triclinic Sc₂ZrO₅ in P-1, no. 2 by a learned potential, harmonic, at constant volume, on a structure that the potential relaxed and DFT didn't -> MLIP harmonic CV(298 K) 148.0 J/(mol K)
Li2LuGa in Fm-3m, element: Lu by a learned potential, harmonic, at constant volume, on a structure that the potential relaxed and DFT didn't -> MLIP harmonic CV(298 K) 86.4 J/(mol K)
monoclinic Bi₃CdO₅I in P2₁, no. 4 by a learned potential, harmonic, at constant volume, on a structure that the potential relaxed and DFT didn't -> MLIP harmonic CV(298 K) 217 J/(mol K)
RbNaB2F8 in R-3m, element: Na by a learned potential, harmonic, at constant volume, on a structure that the potential relaxed and DFT didn't -> MLIP harmonic CV(298 K) 214 J/(mol K)
cubic ZrB₁₂ in Fm-3m, no. 225, element: Zr by a learned potential, harmonic, at constant volume, on a structure that the potential relaxed and DFT didn't -> MLIP harmonic CV(298 K) 162 J/(mol K); vs experimental value: heat capacity = 116 J/(mol K) (UB12 type)
monoclinic Mg₂B₃H₁₃ in Cc, no. 9 by a learned potential, harmonic, at constant volume, on a structure that the potential relaxed and DFT didn't -> MLIP harmonic CV(298 K) 180 J/(mol K)
monoclinic RbNi₄O₈ in C2/m, no. 12, element: Ni by a learned potential, harmonic, at constant volume, on a structure that the potential relaxed and DFT didn't -> MLIP harmonic CV(298 K) 228 J/(mol K)
orthorhombic KIO₃ in P2₁2₁2₁, no. 19 by a learned potential, harmonic, at constant volume, on a structure that the potential relaxed and DFT didn't -> MLIP harmonic CV(298 K) 101.0 J/(mol K); vs experimental value: KIO3 (P1): heat capacity = 106 J/(mol K) (298.15 K, evaluated compilation)
Li2BeF4 in Cmcm by a learned potential, harmonic, at constant volume, on a structure that the potential relaxed and DFT didn't -> MLIP harmonic CV(298 K) 129.5 J/(mol K); vs experimental value: Li2BeF4 (R-3): heat capacity = 135.3 J/(mol K) (298 K)
monoclinic CsNb₂O₆H in Cc, no. 9 by a learned potential, harmonic, at constant volume, on a structure that the potential relaxed and DFT didn't -> MLIP harmonic CV(298 K) 182 J/(mol K)
tetragonal Li₂V₈Au₃H₇ in I-4m2, no. 119, element: H by a learned potential, harmonic, at constant volume, on a structure that the potential relaxed and DFT didn't -> MLIP harmonic CV(298 K) 308 J/(mol K)
chalcopyrite-type LiPN₂ by a learned potential, harmonic, at constant volume, on a structure that the potential relaxed and DFT didn't -> MLIP harmonic CV(298 K) 56.0 J/(mol K)
monoclinic Ba₇CaNd₄Zn₂₄ in Cm, no. 8 by a learned potential, harmonic, at constant volume, on a structure that the potential relaxed and DFT didn't -> MLIP harmonic CV(298 K) 878 J/(mol K)
orthorhombic Sc₃FeC₄ in Immm, no. 71 by a learned potential, harmonic, at constant volume, on a structure that the potential relaxed and DFT didn't -> MLIP harmonic CV(298 K) 140.8 J/(mol K)
trigonal CaTi₂N₃ in P-3m1, no. 164 by PET-MAD, harmonic, at constant volume, on a structure that the potential relaxed and DFT didn't -> MLIP harmonic CV(298 K) 113.4 J/(mol K)
tetragonal LiPd₂H₂ in I4/mmm, no. 139, element: H by a learned potential, harmonic, at constant volume, on a structure that the potential relaxed and DFT didn't -> MLIP harmonic CV(298 K) 89.5 J/(mol K)
tetragonal Y₂NiPd₃Ge₄ in P-4m2, no. 115, element: Y by a learned potential, harmonic, at constant volume, on a structure that the potential relaxed and DFT didn't -> MLIP harmonic CV(298 K) 237 J/(mol K)
trigonal Ca₄Ge₃Si₂O₁₄ in P321, no. 150 by a learned potential, harmonic, at constant volume, on a structure that the potential relaxed and DFT didn't -> MLIP harmonic CV(298 K) 402 J/(mol K)
tetragonal KNa₂BeF₅ in I4/mcm, no. 140, element: Na by a learned potential, harmonic, at constant volume, on a structure that the potential relaxed and DFT didn't -> MLIP harmonic CV(298 K) 185.4 J/(mol K)
BaCd2I6 in P2/c by a learned potential, harmonic, at constant volume, on a structure that the potential relaxed and DFT didn't -> MLIP harmonic CV(298 K) 220.5 J/(mol K)
LaAu3TlIn3 in Pmm2, element: La by a learned potential, harmonic, at constant volume, on a structure that the potential relaxed and DFT didn't -> MLIP harmonic CV(298 K) 195.2 J/(mol K)
monoclinic AgFeOBr₂ in P2₁/c, no. 14 by a learned potential, harmonic, at constant volume, on a structure that the potential relaxed and DFT didn't -> MLIP harmonic CV(298 K) 112.5 J/(mol K)
orthorhombic Ca₂SiO₄ in P2₁2₁2₁, no. 19 by a learned potential, harmonic, at constant volume, on a structure that the potential relaxed and DFT didn't -> MLIP harmonic CV(298 K) 125.3 J/(mol K); vs experimental value: Ca2SiO4 (phase not stated): heat capacity = 30.69 cal/(mol K) (298 K)
HfH in P42/mmc, element: H by a learned potential, harmonic, at constant volume, on a structure that the potential relaxed and DFT didn't -> MLIP harmonic CV(298 K) 26.2 J/(mol K)